Computed values

We ran r²SCAN+U+rVV10 shifted to the HSE06 gap on Br6FePbTl2 (P-1, #2) and found that its refractive index at 589 nm in a direction 28° from the b axis is 2.22, its n at 589 nm along the indicatrix axis 9° from the crystallographic c axis is 2.24 and its index of refraction at 51° to the a-axis for a wavelength of 589 nm is 2.28. When InS3Si (C2/m, #12) is calculated with PET-MAD-S 1.6+D3(BJ) (machine-learned potential), the heat of formation is -0.8 eV/atom. When Ag2Ca3Rh (Cmmm, #65) is calculated with r2SCAN, the C_abs/V of a small sphere in water (400–700 nm) is 40 μm²/μm³ and the C_abs/V of a small sphere in water (700–1350 nm) is 4.5 μm²/μm³. We ran r2SCAN on K2Cu2HfSe4 (C2/m) and found that its electron effective mass along b is 0.22 m₀, its electron effective mass me* at 4° from c is 0.75 m₀ and its electron mass in a direction 4° away from the perpendicular to the b–c plane is 3.6 m₀. We ran r²SCAN+rVV10 on orthorhombic BaTiO3 (010) on Ge (110), lattice match 2 and found that its work of separation (WoS) is 1.18 J m-2, its closest atomic contact across the interface is 1.90 Å and its dipole-induced potential shift at the interface is -1.37 eV. We ran r²SCAN+rVV10 on BiLaS (P4/nmm, #129) and found that its zz component of the La electric-field-gradient tensor in its principal axis system is -3.52 ×10²¹ V/m², its EFG asymmetry (La) is 0.00, its absolute value of the nuclear quadrupole coupling constant of lanthanum is 17.5 MHz, its highest pure quadrupole resonance frequency of lanthanum is 3.76 MHz, its zz component of the Bi electric-field-gradient tensor in its principal axis system is -89.2 ×10²¹ V/m² and its EFG asymmetry (Bi) is 0.00. When As3ClO6Pb2 (Pnma, #62) is calculated with r²SCAN+rVV10, the average self-force constant of Pb is 100 N/m, the average self-force constant of As is 378 N/m, the average self-force constant of O is 207 N/m and the average self-force constant of Cl is 31 N/m. When InTe2Y (Amm2, #38) is calculated with r²SCAN+rVV10, the hole effective mass along the b axis is 0.096 m₀, the a-axis hole effective mass is 0.096 m₀ and the effective hole mass along the crystallographic c axis is 3.5 m₀. When CaIn2Pd9 (P4/mmm, #123) is calculated with r2SCAN, the mean interband ε″ (800–2500 nm) is 42. We ran HSE06 on Gd5O12Y3 (I2_12_12_1, #24) and found that its theoretical minimum vertical gap between the valence and conduction bands is 5.36 eV. We ran r²SCAN+SOC on negative charge carriers (e⁻) in Ga2Te5 (digallium pentatelluride) (Cmc2_1, #36) (remark: The undoped crystal's own electrons and holes change the coefficient by 10 μV/K or more up to 10¹⁹ per cm³ at 900 K, and the second set's often at heavier doping and lower temperature too. Those values hang on the gap, and on giving electrons and holes the same relaxation time. r2SCAN usually makes a gap too narrow) and found that its Seebeck coefficient (1e+18 cm⁻³ doping, 900 K) is -332 μV K⁻¹, its Seebeck coefficient (1e+19 cm⁻³ doping, 900 K) is -444 μV K⁻¹, its Seebeck coefficient (1e+20 cm⁻³ doping, 900 K) is -257 μV K⁻¹ and its Seebeck coefficient (1e+21 cm⁻³ doping, 900 K) is -74 μV K⁻¹. When mobile holes (h⁺) in CdO (cadmium monoxide) (P3m1, #156) is calculated with r²SCAN+SOC (remark: The undoped crystal's own electrons and holes change the coefficient by 10 μV/K or more up to 10¹⁹ per cm³ at 300 K, up to 10²⁰ at 600 K and up to 10²⁰ at 900 K, and the second set's often at heavier doping and lower temperature too. Those values, of which some even have their sign reversed, hang on the gap, and on giving electrons and holes the same relaxation time. r2SCAN usually makes a gap too narrow), the Seebeck coefficient (1e+18 cm⁻³ doping, 600 K) is -113 μV K⁻¹, the Seebeck coefficient (1e+19 cm⁻³ doping, 600 K) is -65 μV K⁻¹, the Seebeck coefficient (1e+20 cm⁻³ doping, 600 K) is 268 μV K⁻¹ and the Seebeck coefficient (1e+21 cm⁻³ doping, 600 K) is 160 μV K⁻¹. When GaAl3P3N (Pmm2) is calculated with OFR2, the heat of formation is -0.7 eV/atom. We ran r²SCAN+rVV10 on Cd (0001) on hexagonal Co (0001) and found that its work of separation (WoS) is 2.09 J m-2, its closest atomic contact across the interface is 2.71 Å and its ΔΦ (Cd relative to Co) is -1.15 eV. When Li4Nb2Ni3O16Ti3 (Cm, #8) is calculated with r²SCAN+U, the magnetic moment per atom is 0.0 Bohr magnetons per atom. We ran WC on Cu2MgSSe3Si (Cm, #8) (+1.6% biaxial strain in the (001) plane, other dimensions held) and found that its mh* (harmonic average over directions) is 0.437 m₀. When D019 Fe3Sn (P6_3/mmc, #194) is calculated with r2SCAN, the largest local moment is 2.78 μ_B, the net magnetization is 1.64 T, the magnitude of the spin polarization at the Fermi level is 32 % and the min(E_non-FM) − EFM is 49 meV per magnetic atom. Experiment gives it an ordered moment of 2.2 μB (for Fe, saturation magnetisation) and a saturation magnetisation of 1.48 T (300 K). We ran r²SCAN with HSE06 band edges on Ba-site Y (Y_Ba) in Ba2Si (dibarium silicide) (Pnma, #62) (site 4c at 0.15 0.25 0.58, in the growth that favours it most) (remark: further charges may be stable) and found that its E_form (EF at midgap) is -0.01 eV. We ran r²SCAN+rVV10 on amorphous Nb2O5-TiO2 (36.1 mol% Nb2O5, balance TiO2) (remark: a learned potential made the glass; this method failed its lab check; its conductivities tend to be low) and found that its Allen–Feldman κ at 100 K is 0.441 W/(m·K), its Allen–Feldman κ at 150 K is 0.619 W/(m·K), its Allen–Feldman κ at 200 K is 0.747 W/(m·K), its Allen–Feldman κ at 250 K is 0.839 W/(m·K), its Allen–Feldman κ at 400 K is 0.994 W/(m·K) and its Allen–Feldman κ at 500 K is 1.04 W/(m·K). When C14H10N2O4W (C2/c, #15) is calculated with r²SCAN+rVV10, the zz component of the N electric-field-gradient tensor in its principal axis system is -5.96 ×10²¹ V/m², the EFG asymmetry (N) is 0.14, the absolute value of the nuclear quadrupole coupling constant of nitrogen is 2.94 MHz, the highest pure quadrupole resonance frequency of nitrogen is 2.31 MHz, the zz component of the W electric-field-gradient tensor in its principal axis system is -20.3 ×10²¹ V/m² and the EFG asymmetry (W) is 0.02. We ran PET-MAD-S 1.6 (machine-learned potential) on Cd4SeSn2Te5 (P3m1, #156) and found that its wavenumber of the lowest-lying optical phonon at the Brillouin zone centre (negative if imaginary) is 20.98 cm-1. When the β-NaFeO2-structured LiGaO2 (010)/Nb (110) interface is calculated with r²SCAN+rVV10 (remark: this method failed its lab check), the interfacial cleavage energy is 2.17 J m-2, the Wad (capped at 2γ_metal) is 2.17 J m-2 and the contact angle (CA) is 97 °. We ran r²SCAN+rVV10 with HSE06 band edges on HfRu (100) on SrO (100) (remark: this method failed a lab check: a barrier's change between two metals on one substrate) and found that its φBn is 1.57 eV and its φBp is 3.21 eV. When Al3InSb4 (P-43m, #215) (at 600 K) is calculated with r²SCAN+rVV10, the median MFP of heat-carrying phonons is 120 nm, the median phonon group velocity (heat-carrying modes) is 2.2 km/s and the median τ of heat-carrying phonons is 53 ps. When Ag2Te3 (Fdd2, #43) is calculated with HSE06, the theoretical Eg is 0.0 eV. We ran r2SCAN on alpha-samarium sesquisulfide and found that its optical dielectric constant is 7.27, its lattice contribution to the permittivity ε_latt is 11.2, its optical index n is 2.70, its n_max − n_min is 0.043, its sub-bandgap reflectance is 0.211 and its electronic polarizability αe is 18.5 Å³ per formula unit. When CsSH (cesium hydrogen sulfide) (I4/m, #87) is calculated with r²SCAN+rVV10, the modulus of rigidity (G) is 12 GPa and the elastic modulus is 29 GPa. When Zn2PN3 (Cmc21) is calculated with HSE06, the theoretical minimum vertical gap between the valence and conduction bands is 5.02 eV. We ran r²SCANh on In2S3 (indium sulphide) (R-3c, #167) and found that its theoretical Eg (direct) is 1.861 eV. Experimentally, In2S3 (β, I41/amd) has a smallest direct gap of 2.0 eV (300 K, optical). We ran r2SCAN on Co2Sn3 (P-3m1, #164) (on the lattice of Co2In3) and found that its wavenumber of the lowest-lying optical phonon at the Brillouin zone centre (negative if imaginary) is 97.47 cm-1. When Ag (111) on CaF2 (111) is calculated with r²SCAN+rVV10 with HSE06 band edges (remark: this method failed a lab check: a barrier's change between two metals on one substrate), the φBn is 3.64 eV and the φBp is 5.85 eV. We ran r2SCAN on C3Si3Ta2V4 (C2/c, #15) and found that its reflectance trough wavelength is 420 nm and its reflectivity at the dip wavelength is 43 %.